When LiAl3CO3 [Cmc21] is calculated with r2SCAN, the calculated bandgap is 3.6 eV.

We ran r2SCAN+rVV10 on rock-salt neodymium monoselenide and found that its atomic volume is 26 A^3/atom. Measurements on NdSe (Fm-3m) find a volume of 25.40 Å³/atom (diffraction).

When CaLu2Ag2S5 [Cm] is calculated with HSE06, the calculated Eg (direct) is 2.77 eV.

We ran r2SCAN+rVV10 on PdGeS [P2_13] and found that its shear modulus is 66 GPa and its Young modulus is 168 GPa.

We ran PET-OMAD-S (machine-learned potential) on 3C-carborundum and found that its E_f is -0.3 eV per atom. In the lab, SiC (F-43m) shows a formation enthalpy of -62.7 kJ/mol (3C, 298 K).

We ran r2SCAN on Li2Ga7 [R3m] and found that its net magnetization is 0.0 Bohr magnetons per atom.

When cubic rubidium hexafluorogermanate [Fm-3m] is calculated with PBEsol, the E_f is -2.8 eV per atom.

We ran PBEsol on gamma-TiAl [P4/mmm] and found that its D_calc is 3.939 g/cm3, its average nearest-neighbor distance is 2.795 angstrom, its lattice parameter a is 2.795 angstrom, its lattice parameter c is 4.038 angstrom and its mean bond length between the Ti site and its 12 nearest neighbours is 2.816 angstrom. When TiAl (tetragonal P4/mmm) is measured, a = 2.826, c = 4.074 Å (phase in multiphase Dy-doped Ti-Al alloy, XRD Rietveld refinement). When TiAl (γ, P4/mmm) is measured, the density is 3.83 g/cm³.